B1 MgO, shear strain of +6.75% between the [001] and [110] directions | GW (G0W0@PBE) | calculated smallest direct gap 6.832 eV; vs experiment: unstrained MgO (Fm-3m): band gap = 7.8 eV (direct)
Li3CrO4 (Pmn21) | r²SCAN+U | magnetization M 0.12 Bohr magnetons per atom
Zn$_{2}$MgS$_{2}$Se (No. 119) | GGA-PBEsol | incompressibility 67 GPa
AcIBr$_{2}$ (No. 11) | rev-vdW-DF2 | mass per unit volume 6.03 g cm⁻³ | energy relative to competing phases -5 meV per atom
tetragonal MgF$_{2}$ | GGA-PBE | atomic volume 11.4 Å³ per atom; vs experiment: volume = 10.88 Å³/atom (diffraction)
NaBF$_{4}$ (No. 11) | r²SCAN | mass per unit volume 2.63 g cm⁻³ | energy relative to competing phases 22 meV per atom; vs experiment: NaBF4 (Cmcm): density = 2.47 g/cm³ (293.15 K)
RbBr2F (P4/mmm) | r²SCAN | atomic volume 29.8 Å³ per atom
Os$_{3}$Pt overlayer on Os(0001) (400 °C, 100 Pa) | VASP (RPBE) (remark: counted from water less hydrogen) | energy of oxygen in the adsorbed state -0.07 eV
AgCs$_{2}$SbCl$_{6}$ double perovskite (No. 225) | WC | electron effective mass 0.36 m_e
HfTl$_{2}$F$_{6}$ (No. 160) | r²SCAN | magnetization M 0.00 Bohr magnetons per atom
CrBaS$_{2}$ (No. 129) | r²SCAN | mass per unit volume 4.32 g cm⁻³ | cohesion energy 4.52 eV per atom | Fermi-level density of states 0.09 per eV per atom
wurtzite ZnS (P63mc) | DD-RSH-CAM with spin-orbit coupling | calculated E$_{gap}$ 4.12 eV; vs experiment: band gap = 3.91 eV (2H, 2 K, gap at Gamma)
IrAl3 (P63/mmc), -4.5% biaxial strain in the (0001) plane | WC | electronic density of states near the Fermi level (within about 0.2 eV) 0.236 states/eV per atom
Ga$_{3}$Nb (No. 139), constrained to the NbAl$_{3}$ lattice | GGA-PBEsol (remark: doubtful) | ρ$_{0}$ × λ (∥ c) 37.45 10⁻¹⁶ Ω m²
Cr$_{4}$Sr$_{5}$O$_{9}$ (No. 65) | r²SCAN | mass per unit volume 5.06 g cm⁻³ | energy relative to competing phases 40 meV per atom | cohesion energy 5.26 eV per atom
PbCl2-type BaBrCl (Pnma) | r²SCAN | high-frequency dielectric constant ε$_{∞}$ (r2SCAN) 3.28